Simulation summary

Measurements on FePt (P4/mmm) find a formation enthalpy of -45.9 kJ/mol. iron platinum (space group Pm-3m) was studied in SevenNet-l3i5 (machine-learned potential) (remark: not the ground state), where its ΔH_f equals -0.17 eV/atom.

PoSe2 (space group C2/m) was studied in PET-MAD-S 1.6+D3(BJ) (machine-learned potential), where its ΔH_f equals -0.03 eV/atom.

In experiments on GeBi2Te4 (R-3m), the formation enthalpy is -149.8 kJ/mol (powder, 298 K, EMF of concentration cells). GeBi2Te4 (space group I-4m2) was studied in PET-OMAD-S (machine-learned potential), where its ΔH_f equals -0.05 eV/atom.

CuTl2SbS4 (space group I-42m) was studied in HSE06, where its ΔH_f equals -0.21 eV/atom.

barium magnesium fluoride (space group Cmc2_1) was studied in r2SCAN+rVV10, where its ΔH_f equals -4.06 eV/atom.

Within r2SCAN+rVV10, Sn16Zn15ZrSb16P16 (space group P1) is found to have a ΔH_f of -0.14 eV/atom.

La5K7H2O10 (space group C2/m) was studied in r2SCAN, where its ΔH_f equals -2.40 eV/atom.

CoBe2 (space group I4/mmm) was studied in r2SCAN, where its ΔH_f equals -0.19 eV/atom.

Within r2SCAN, the magnesium iron phosphide MgFe4P12 (space group Im-3) is found to have a ΔH_f of -0.33 eV/atom.

Within r2SCAN+U, the calcium copper oxide CaCu2O4 (space group Pbcm) is found to have a ΔH_f of -1.46 eV/atom.

Within r2SCAN, Ca7Al13 (space group P-3m1) is found to have a ΔH_f of -0.35 eV/atom.

Within r2SCAN, Ag2Mg2SiO5 (space group P21/m) is found to have a ΔH_f of -2.12 eV/atom.